Simulation summary

DFT-HSE06 predicts that diffusion of the Sr_Zr-V_Zr complex in ZrO2 (space group P21/c) (monoclinic, charge state -6) (remark: The guest and the vacancy have formal charges of one sign, so they may repel, and be kept together only by the definition) has an E_m along [0 1 0] of 2.99 eV and a highest saddle-point energy for solute jumps of 2.18 eV. DFT-r2SCAN predicts that Nb5Ni2B5 (space group Cmcm) has a magnetic moment per atom of 0.00 μB/atom. optB88-vdW gives a neutral W vacancy (site 1 of 2) in NbW2MoS8 (space group Pmm2) (24-atom cell) a density of states within about 0.4 eV of the Fermi energy of 0.565 states/eV per atom. HSE06+SOC gives conduction-band electrons in ZnGa2S4 (space group P-42m) a peak thermoelectric power factor per relaxation time at room temperature for a thermopower magnitude of 100 μV/K or more of 1.9 ×10¹⁰ W/(m K² s), a peak thermoelectric power factor per relaxation time at 600 K for a thermopower magnitude of 100 μV/K or more of 7.3 ×10¹⁰ W/(m K² s) and a peak thermoelectric power factor per relaxation time at 900 K for a thermopower magnitude of 100 μV/K or more of 30 ×10¹⁰ W/(m K² s). r²SCAN+rVV10 predicts that AgTe3 (space group Im-3m) has an unscreened Drude plasma frequency ħω_p of 6.81 eV, a first (lowest) plasmon energy of 2.89 eV, an extent of the optically clear region above the plasmon energy of 0.00 eV, a Q_LSP (−ε′/ε″) at 633 nm of 3.8, an α_s (opaque sample) of 18 % and a luminous transmittance T_lum for a 10 nm thin film of 54 %. PBEsol+DMFT at 600 K with a fixed double counting, paramagnetic gives Sc3VCr2CH (space group Fd-3m) (double counting: fixed, bands: pbesol, kelvin: 600) a paramagnetic DMFT band gap of 0.0 eV, a largest dynamically screened local magnetic moment along a single axis in the paramagnetic phase (DMFT) of 3.07 Bohr magnetons and a largest unscreened (instantaneous) local moment along one axis within DMFT of 3.46 Bohr magnetons. MVS gives L21 TaCo2Al (+0.5% biaxial strain in the (001) plane) a magnetic moment per atom of 0.50 μB/atom. Measurements on unstrained TaCo2Al (Fm-3m) find a saturation moment per atom of 0.375 μB. r²SCAN with HSE06 band edges gives N substituting for O (NO) in Li2O2 (space group C2/m) a number of singly occupied orbitals in the +1 charge state of 0.00, a number of singly occupied orbitals in the 0 charge state of 1 and a number of singly occupied orbitals in the -1 charge state of 0.00. MN15-L gives ZrTiSi4 (space group P-1) a density of states within about 0.4 eV of the Fermi energy of 0.253 states/eV per atom. r²SCAN+rVV10 predicts that Fr2TmAgCl6 (space group Fm-3m) has a formation energy of -2.22 eV per atom. DFT-r2SCAN predicts that Y2Ir2Cu (space group C2/c) has an unscreened Drude plasma frequency ħω_p of 2.94 eV, a smallest principal value of unscreened ħω_p of 2.50 eV, a first (lowest) plasmon energy of 13.35 eV, an α_s (opaque sample) of 45 %, a luminous transmittance T_lum for a 10 nm thin film of 24 % and a width of the photon-energy range with hyperbolic dispersion of 0.00 eV. DFT-r2SCAN gives Ir3Sn7 (space group Im-3m) a vibrational Helmholtz free energy at 50 K of 23 meV atom⁻¹, a vibrational Helmholtz free energy at 100 K of 18 meV atom⁻¹, a vibrational Helmholtz free energy at 200 K of -5 meV atom⁻¹, a vibrational Helmholtz free energy at 298 K of -40 meV atom⁻¹, a vibrational Helmholtz free energy at 600 K of -190 meV atom⁻¹ and a vibrational Helmholtz free energy at 1000 K of -450 meV atom⁻¹.